First-principles data

crystal & symmetry & system & method & calculated energy gap [eV] & experiment \\
\hline
Co2Ag3Cu11 & P3m1 & -2.4% uniaxial strain along [0001] & DFT (LDA) & 0.0 & - \\
ferroelectric LiNbO3 & - & - & DFT-PBEsol & 3.5 & optical gap = 3.95 eV (taking the gap as indirect, at an unstated temperature, by optical absorption, on a near-stoichiometric single crystal) \\
Ag2BiTeI3 & Cm & - & DFT-HSE06 & 1.5 & - \\
Sr2SnCl6 & P-62m & - & DFT-HSE06 & 4.2 & - \\
RbSn & P4_2/nnm & - & DFT-HSE06 & 0.8 & - \\
Ag4NiO2F & C2/m & - & DFT-PBEsol & 0.0 & - \\
LiCuBr2 & P-4m2 & -0.75% isotropic strain within the (001) plane & GW (G₀W₀@PBE) & 3.1 & - \\
Be2C & Fm-3m & +0.8% uniaxial strain along [111] & DFT-HSE06 & 1.9 & - \\
alpha-quartz SiO2 & P3121 & +0.5% biaxial strain in the (0001) plane & HSE06@PBE & 7.6 & unstrained SiO2 (hexagonal, P3121): band gap = 8.9 eV (direct) \\
LiBe2AlS4 & I-42m & - & GW (G₀W₀@r2SCAN) & 5.1 & - \\
TlIrS2 & R-3m & - & DFT-HSE06 & 0.5 & - \\
cubic ZrO2 & - & - & DFT-HSE06 & 5.0 & band gap = 5.8 eV (cubic fluorite, indirect) \\